{"compound": "iron aluminate", "space_group": "I4_1/amd, tetragonal", "method": "r2SCAN+U", "Neel temperature [K]": 24, "mean field temperature [K]": 47, "Curie Weiss temperature [K]": -71, "magnon bandwidth [meV]": 6.0, "fastest magnon speed [km/s]": 1.8, "observed": "FeAl2O4 (spinel, Fd-3m): Néel temperature = 12 K, Curie-Weiss temperature = -130 K"}
{"compound": "Mg3Ni3PtO8", "space_group": "R-3m, rhombohedral", "method": "r2SCAN+U", "Neel temperature [K]": 15, "mean field temperature [K]": 33, "Curie Weiss temperature [K]": 18, "magnon bandwidth [meV]": 16, "fastest magnon speed [km/s]": 1.4, "slowest magnon speed [km/s]": 0.30}
{"compound": "FrVP2S7", "space_group": "C2, monoclinic", "method": "r2SCAN+rVV10", "Neel temperature [K]": 5.0, "mean field temperature [K]": 13, "Curie Weiss temperature [K]": -15, "magnon bandwidth [meV]": 3.6, "fastest magnon speed [km/s]": 2.6}
{"compound": "TlFeBr4", "space_group": "Pnna, orthorhombic", "method": "r2SCAN+U+rVV10", "Neel temperature [K]": 18, "mean field temperature [K]": 26, "Curie Weiss temperature [K]": -48, "magnon bandwidth [meV]": 3.8}
{"compound": "lithium osmate", "space_group": "R-3c, rhombohedral", "method": "r²SCAN", "Neel temperature [K]": 677, "mean field temperature [K]": 883, "Curie Weiss temperature [K]": -798, "magnon bandwidth [meV]": 270, "fastest magnon speed [km/s]": 84}
{"compound": "Sr2Mn2O5", "space_group": "Pbam", "method": "r²SCAN", "Neel temperature [K]": 375, "mean field temperature [K]": 531, "observed": "Néel temperature = 375 K (by neutron diffraction, on a powder)"}
{"compound": "Sc2MnCuC", "space_group": "P4/mmm, tetragonal", "method": "r²SCAN", "remark": "With all its spins parallel, the crystal lies 229 meV per spin above this order in r2SCAN, which is far more than in the model. So its spins don't follow the model, and none of these values can be relied on", "Neel temperature [K]": 973, "mean field temperature [K]": 1410, "magnon bandwidth [meV]": 402, "fastest magnon speed [km/s]": 72}
{"compound": "Zr3Co2RhGa3", "space_group": "P-62m", "method": "r²SCAN", "Neel temperature [K]": 322, "mean field temperature [K]": 443, "Curie Weiss temperature [K]": 157, "magnon bandwidth [meV]": 288, "fastest magnon speed [km/s]": 77}
{"compound": "Sr2La6Cu7FeO20", "space_group": "Pm, monoclinic", "method": "r²SCAN", "Neel temperature [K]": 404, "mean field temperature [K]": 609, "Curie Weiss temperature [K]": -324, "fastest magnon speed [km/s]": 88, "slowest magnon speed [km/s]": 50}
{"compound": "yttrium chromite", "space_group": "R-3c, rhombohedral", "method": "r²SCAN", "Neel temperature [K]": 156, "mean field temperature [K]": 217, "Curie Weiss temperature [K]": -229, "magnon bandwidth [meV]": 40, "fastest magnon speed [km/s]": 13, "observed": "YCrO3 (Pnma): Néel temperature = 139 K (powder, EPR)"}
{"compound": "SnV2WO8", "space_group": "Cmmm, orthorhombic", "method": "r2SCAN+U", "Neel temperature [K]": 37, "mean field temperature [K]": 73, "Curie Weiss temperature [K]": -25, "magnon bandwidth [meV]": 19, "fastest magnon speed [km/s]": 6.5, "slowest magnon speed [km/s]": 3.0}
{"compound": "Sr3Fe2O4Cl2", "space_group": "I4/mmm, tetragonal", "method": "r²SCAN", "Neel temperature [K]": 377, "mean field temperature [K]": 691, "Curie Weiss temperature [K]": -582, "magnon bandwidth [meV]": 93, "fastest magnon speed [km/s]": 35, "observed": "Néel temperature = 378 K"}
{"compound": "Cs2TcBr2Cl4", "space_group": "C2/m, monoclinic", "method": "r2SCAN+rVV10", "Neel temperature [K]": 21, "mean field temperature [K]": 36, "Curie Weiss temperature [K]": -48, "magnon bandwidth [meV]": 7.3, "fastest magnon speed [km/s]": 5.0}
{"compound": "MgGe2VO6", "space_group": "P2_1/c, monoclinic", "method": "r²SCAN", "Neel temperature [K]": 60, "mean field temperature [K]": 335, "Curie Weiss temperature [K]": -339, "magnon bandwidth [meV]": 59, "fastest magnon speed [km/s]": 24, "slowest magnon speed [km/s]": 5.6}
{"compound": "BaFe2F8", "space_group": "C2, monoclinic", "method": "r2SCAN+U", "Neel temperature [K]": 119, "mean field temperature [K]": 240, "Curie Weiss temperature [K]": -251, "magnon bandwidth [meV]": 25, "fastest magnon speed [km/s]": 8.8, "slowest magnon speed [km/s]": 2.1}
{"compound": "ScCo2NiB", "space_group": "P4/mmm", "method": "r²SCAN", "Neel temperature [K]": 392, "mean field temperature [K]": 498, "magnon bandwidth [meV]": 451, "fastest magnon speed [km/s]": 150, "slowest magnon speed [km/s]": 66}
{"compound": "CuCo2Cl6", "space_group": "C2/c, monoclinic", "method": "r2SCAN+U+rVV10", "Neel temperature [K]": 39, "mean field temperature [K]": 69, "Curie Weiss temperature [K]": -49, "magnon bandwidth [meV]": 38, "fastest magnon speed [km/s]": 4.4, "slowest magnon speed [km/s]": 2.9}
{"compound": "NH4CoPO4·H2O", "space_group": "Pmn21", "method": "r2SCAN+U+rVV10", "Neel temperature [K]": 3.4, "mean field temperature [K]": 20, "Curie Weiss temperature [K]": -35}
{"compound": "Ba2Fe2OS2F2", "space_group": "I4/mmm, tetragonal", "method": "r²SCAN", "Neel temperature [K]": 105, "mean field temperature [K]": 298, "Curie Weiss temperature [K]": -132, "magnon bandwidth [meV]": 51, "fastest magnon speed [km/s]": 16}
{"compound": "Cs2Gd6N2Te7", "space_group": "C2/m, monoclinic", "method": "r2SCAN+rVV10", "Neel temperature [K]": 5.4, "mean field temperature [K]": 9.2, "Curie Weiss temperature [K]": -7.4, "magnon bandwidth [meV]": 0.95, "fastest magnon speed [km/s]": 0.22, "slowest magnon speed [km/s]": 0.18}
{"compound": "Tl3CdMn2F9", "space_group": "P-3m1, trigonal", "method": "r2SCAN+U", "Neel temperature [K]": 26, "mean field temperature [K]": 48, "Curie Weiss temperature [K]": -63, "magnon bandwidth [meV]": 4.5, "fastest magnon speed [km/s]": 2.1, "slowest magnon speed [km/s]": 1.7}
{"compound": "In3CrO6", "space_group": "P21/c", "method": "r2SCAN+U", "Neel temperature [K]": 2.5, "mean field temperature [K]": 3.3, "Curie Weiss temperature [K]": -2.8, "magnon bandwidth [meV]": 0.59, "fastest magnon speed [km/s]": 0.38, "slowest magnon speed [km/s]": 0.22}
{"compound": "LiMnPaS4", "space_group": "Imma", "method": "r²SCAN", "Neel temperature [K]": 37, "mean field temperature [K]": 51, "Curie Weiss temperature [K]": -67, "magnon bandwidth [meV]": 5.5, "fastest magnon speed [km/s]": 3.7, "slowest magnon speed [km/s]": 2.9}
{"compound": "LaFe2P2", "space_group": "I4/mmm, tetragonal", "method": "r²SCAN", "remark": "The state that began with all its spins parallel has lost its moments, and lies 107 meV per spin above this order in r2SCAN, which is far less than parallel spins do in the model. So its spins don't follow the model, and none of these values can be relied on", "Neel temperature [K]": 694, "mean field temperature [K]": 919, "Curie Weiss temperature [K]": -813, "magnon bandwidth [meV]": 415, "fastest magnon speed [km/s]": 110}
{"compound": "V2Te3", "space_group": "C2/m", "method": "r²SCAN", "Neel temperature [K]": 438, "mean field temperature [K]": 1120, "Curie Weiss temperature [K]": -523, "magnon bandwidth [meV]": 434}
{"compound": "CaCoGa", "space_group": "P4/nmm", "method": "r²SCAN", "Neel temperature [K]": 272, "mean field temperature [K]": 519, "Curie Weiss temperature [K]": -742, "magnon bandwidth [meV]": 256}
{"compound": "CoSO4·H2O", "space_group": "C2/c", "method": "r2SCAN+U", "Neel temperature [K]": 17, "mean field temperature [K]": 23, "Curie Weiss temperature [K]": -21, "magnon bandwidth [meV]": 4.2, "fastest magnon speed [km/s]": 1.8, "slowest magnon speed [km/s]": 1.4}
{"compound": "SrCrSn2F8", "space_group": "Pmmm, orthorhombic", "method": "r2SCAN+U", "Neel temperature [K]": 2.6, "mean field temperature [K]": 5.1, "Curie Weiss temperature [K]": 0.32, "magnon bandwidth [meV]": 1.0, "fastest magnon speed [km/s]": 0.26, "slowest magnon speed [km/s]": 0.06}
{"compound": "La2ZnMnO6", "space_group": "R-3, rhombohedral", "method": "r2SCAN+U", "Neel temperature [K]": 5.0, "mean field temperature [K]": 7.0, "Curie Weiss temperature [K]": -14, "magnon bandwidth [meV]": 1.8, "fastest magnon speed [km/s]": 1.2, "slowest magnon speed [km/s]": 0.54}
{"compound": "CdV2O4", "space_group": "I4_1/a, tetragonal", "method": "r2SCAN+U", "Neel temperature [K]": 15, "mean field temperature [K]": 41, "Curie Weiss temperature [K]": 26, "magnon bandwidth [meV]": 26, "fastest magnon speed [km/s]": 1.5, "observed": "CdV2O4 (spinel): Néel temperature = 35 K (collinear order); CdV2O4 (spinel, Fd-3m): Curie-Weiss temperature = -400 K"}
{"compound": "NiAu2InO6", "space_group": "C2/c, monoclinic", "method": "r2SCAN+U", "Neel temperature [K]": 16, "mean field temperature [K]": 25, "Curie Weiss temperature [K]": -0.056, "magnon bandwidth [meV]": 20, "fastest magnon speed [km/s]": 5.9, "slowest magnon speed [km/s]": 2.5}
{"compound": "FeGeF4", "space_group": "Pmn21", "method": "r2SCAN+U", "Neel temperature [K]": 6.9, "mean field temperature [K]": 11, "Curie Weiss temperature [K]": -13, "magnon bandwidth [meV]": 1.6, "fastest magnon speed [km/s]": 0.64, "slowest magnon speed [km/s]": 0.31}